Computed values

strained cells' levels (r2SCAN, without spin-orbit coupling) predicts that rhombohedral SrZrN2 [R-3m] has a holes' deformation potential of 3.6 eV. DFT (PBEsol) predicts that monoclinic Pb3Hg2Se3Te2 [Cm] (remark: without LO-TO splitting) has a top optical phonon of 147 cm⁻¹. r2SCAN+D3(BJ) gives Bi substituting for V in SrVO3 [P21/m] (1 in 6) a net spin moment of the cell of 4 μB and a largest spin moment on one atom of 0.763 μB. PET-OMat-S (machine-learned potential) predicts that orthorhombic WNbC2 [Amm2] has a volume of 11.1 Å³ per atom. r2SCAN meta-GGA gives trigonal Rb2CoAgH6 [P-3m1] a quadrupole coupling size (H) of 0.066 MHz and a highest NQR line (H) of 0.051 MHz. r2SCAN meta-GGA predicts that monoclinic Mg2GaAl [C2/m] has a plasma frequency of 8.21 eV, a rms Fermi velocity of 11.6 ×10⁵ m/s, a resistivity times mean free path of 8.93 ×10⁻¹⁶ Ω m², a lowest plasma frequency of 7.63 eV, a highest plasma frequency of 8.49 eV and a resistivity times mean free path along best axis of 8.44 ×10⁻¹⁶ Ω m². r2SCAN meta-GGA gives Ti2VMo [F-43m] a magnetisation of 0.53 T and a spin polarisation at Fermi level of -3 %. r2SCAN meta-GGA predicts that orthorhombic Sc11Ag4In9 [Cmmm] has an electrons per atom (filled shells, Sc 3d) of 1.9, a band centre from the Fermi level (filled shells, Sc 3d) of -1.70 eV, an electrons per atom (filled shells, Ag 4d) of 9.7, a band centre from the Fermi level (filled shells, Ag 4d) of -5.81 eV, an electrons per atom (filled shells, In 5s) of 1.2 and a band centre from the Fermi level (filled shells, In 5s) of -6.01 eV. r2SCAN+U predicts that rhombohedral FeVF6 [R-3] (T = 600 K) has a lattice thermal conductivity of 4.0 W/(m K), an isotopically pure lattice thermal conductivity of 4.0 W/(m K), a lattice thermal conductivity in 100 nm grains of 3.5 W/(m K), a lattice thermal diffusivity of 1.3 mm²/s, an isochoric heat capacity of 3.15 MJ/(m³ K) and a heat capacity weighted anharmonic linewidth percent of frequency of 5.6. r2SCAN meta-GGA gives hexagonal Mg14SiBi [P-6m2] a states at Fermi level with spin-orbit coupling of 0.38 per eV per atom. r2SCAN+D3(BJ)-ATM gives tetragonal lithium orthoniobate [I4/mmm] ((110) in-plane biaxial strain of -1.5%) a volume of 8.6 Å³ per atom. As measured, unstrained Li3NbO4 (C2/m) has a volume of 9.39 Å³/atom (20 K, diffraction). r2SCAN+rVV10 predicts that tetragonal lanthanum oxyfluoride [P4/nmm] has a density of 6.13 g/cm³, an energy above competing phases of 19 meV/atom and a cohesive energy of 6.84 eV/atom. In experiments on LaOF (phase not stated), the density is 6.02 g/cm³. r2SCAN meta-GGA gives tetragonal NbRh [P4/mmm] a lowest optical phonon at the zone centre (negative if imaginary) of 154.1 cm⁻¹. HISS gives Mo3WO8 [Pm-3m] (remark: doubtful: the cells may be in different spin or electronic states, so their differences needn't come from the stated change) a net moment of 0.33 μB per atom. OFR2 predicts that monoclinic Sr2ScWS3O3 [Cm] has an energy of formation of -2.24 eV per atom. r2SCAN+rVV10 gives triclinic C10H12CoN2O8P2 [P-1] an energy above hull of 145 meV/atom, a cohesive energy of 5.02 eV/atom and a density of 1.95 g/cm³. DFT-LDA predicts that tetragonal TaPt [P4/nmm] has a lowest optical phonon at the zone centre (negative if imaginary) of 115.3 cm⁻¹. r2SCAN meta-GGA gives orthorhombic LaMg7Zn5 [Imm2] a bulk modulus of 55 GPa. r2SCAN+rVV10 predicts that Ti (0001)/fluorite-structured SrF2 (111) (remark: this method failed a lab check: a work of adhesion's change between two substrates) has a work of separation of 0.790 J/m², a work of adhesion (at most twice the metal's surface energy) of 0.793 J/m² and a contact angle of 132 degrees. DFT (PBEsol) predicts that monoclinic Mg2ZnCdTe4 [Pm] ((001) in-plane biaxial strain of -1.2%) has an energy relative to the unstrained cell of 1.760 meV/atom and a mean in-plane stress, positive in tension of -0.731 GPa. vdW-DF-cx gives cubic Ir7Sn [Fm-3m] (remark: doubtful: it includes the strain energy of another functional's geometry) an energy of formation of 0.02 eV per atom. OFR2 gives tetragonal Zr3ScCd4 [I4mm] an energy of formation of -0.16 eV per atom. r2SCAN+rVV10 with HSE06 band edges gives Pd (001)/B-type pentoxide-structured Ta2O5 (110) an electron barrier of 2.27 eV. r2SCAN+rVV10 predicts that monoclinic C10H8Br2CdI2N2 [P2_1/c] has a gap slope with pressure of 28.7 meV/GPa, a theoretical gap slope with log volume of -0.28 eV, a theoretical least direct gap slope with log volume of 0.63 eV and a hydrostatic bulk modulus of 9.7 GPa.